Computed values

K2NiF4-type Sr2MnO4 | harmonic phonons (r2SCAN+U, with PBE+U's Born charges) | average phonon frequency (r2SCAN+U): 316 cm^-1 | phonon ω_max (r2SCAN+U): 782 cm^-1 | zero-point energy (r2SCAN+U): 58.7 meV/atom | phonon heat capacity at 298 K in the harmonic approximation (r2SCAN+U): 141.4 J/(mol K)
MnP-type NiSi | r2SCAN, harmonic, at constant volume | harmonic heat capacity at 298 K by r2SCAN: 43.2 J/(mol K) [experiment: heat capacity = 45.63 J/(mol K) (293 K)]
LiPtH2 (P4/mmm), element: H | r2SCAN, harmonic, at constant volume | harmonic heat capacity at 298 K by r2SCAN: 64.0 J/(mol K)
fcc PdH | a learned potential, harmonic, on a structure that the potential relaxed and DFT didn't | upper-to-lower edge frequency ratio of the lowest phonon band gap (machine-learning potential, 1 if no gap): 1 | zero-point vibrational energy (ZPVE) from a machine-learning interatomic potential: 44.8 meV/atom | vibrational entropy at 298 K from a machine-learning potential: 55.4 J/(mol K)
O2-LiCoO2 (P63mc), element: Li | PBEsol, harmonic | edge ratio ν_high/ν_low of the lowest-frequency vibrational band gap calculated with PBEsol (1 if no gap opens): 1 | PBEsol zero-point energy: 76.8 meV/atom | vibrational entropy at 298 K (PBEsol): 54.0 J/(mol K) | isochoric heat capacity at T = 298 K from harmonic lattice dynamics (DFT-PBEsol): 71.6 J/(mol K) | Li-projected mean phonon frequency from PBEsol: 345 cm^-1 | Li RMS thermal displacement per Cartesian direction at 298 K from PBEsol: 0.115 Å [experiment: LiCoO2 (R-3m): standard entropy = 52.44 J/(mol K) (298.15 K, adiabatic calorimetry), heat capacity = 71.56 J/(mol K) (298.15 K, adiabatic calorimetry)]
defect chalcopyrite ZnGa2S4 | PET-OMAD-S (machine-learned potential) | lowest optical phonon frequency at Γ (imaginary shown as negative): 105.0 cm^-1 | orientation-averaged linear thermal expansion coefficient αL(300 K): 7.339 ppm/K | average Grüneisen parameter at 300 K: 0.562 | heat capacity at 300 K under constant pressure: 156.80 J/(mol K) | S(298.15 K): 200.55 J/(mol K) [experiment: ZnGa2S4 (phase not stated): heat capacity = 164.6 J/(mol K) (300 K, smoothed values)]
Zr4CN3 (Pm-3m) | PBEsol | orientation-averaged linear thermal expansion coefficient αL(300 K): 5.940 ppm/K | average Grüneisen parameter at 300 K: 1.738 | heat capacity at 300 K under constant pressure: 157.36 J/(mol K) | S(298.15 K): 142.48 J/(mol K)
Cs2PtC2 (P-3m1) | PET-OMAD-S (machine-learned potential) | lowest optical phonon frequency at Γ (imaginary shown as negative): 26.41 cm^-1 | orientation-averaged linear thermal expansion coefficient αL(300 K): 25.68 ppm/K | basal-plane linear expansion coefficient α⊥ at 300 K: 42.42 ppm/K | CTE ∥ c at 300 K: -7.796 ppm/K | average Grüneisen parameter at 300 K: 1.669 | heat capacity at 300 K under constant pressure: 109.20 J/(mol K)
Sr4As2O (I4/mmm), element: Sr | r2SCAN+rVV10, harmonic | band-edge frequency ratio f_upper/f_lower of the first phononic bandgap calculated with r2SCAN (1 if no gap exists): 1.45 | phonon zero-point energy computed with the r2SCAN functional: 26.5 meV/atom | entropy of lattice vibrations at 298 K at the r2SCAN level: 277.9 J/(mol K) | harmonic heat capacity at 298 K by r2SCAN: 165.2 J/(mol K) | Sr phonon band center from r2SCAN: 112 cm^-1 | single-axis r.m.s. atomic displacement √⟨u²⟩ of Sr at T = 298 K (r2SCAN meta-GGA): 0.117 Å
intermetallic Mg2AgAu (P4/mmm) | PBEsol | orientation-averaged linear thermal expansion coefficient αL(300 K): 19.67 ppm/K | average Grüneisen parameter at 300 K: 2.172 | heat capacity at 300 K under constant pressure: 98.84 J/(mol K) | S(298.15 K): 154.60 J/(mol K)
Cu4TiTe4 (copper titanium telluride) (P-43m) | r2SCAN, harmonic, at constant volume | harmonic heat capacity at 298 K by r2SCAN: 215.1 J/(mol K)
KYS2 (potassium yttrium sulfide) (R-3m) | PBEsol | lowest optical phonon frequency at Γ (imaginary shown as negative): 106.7 cm^-1 | orientation-averaged linear thermal expansion coefficient αL(300 K): 14.98 ppm/K | basal-plane linear expansion coefficient α⊥ at 300 K: 11.84 ppm/K | CTE ∥ c at 300 K: 21.27 ppm/K | average Grüneisen parameter at 300 K: 1.359 | heat capacity at 300 K under constant pressure: 95.08 J/(mol K)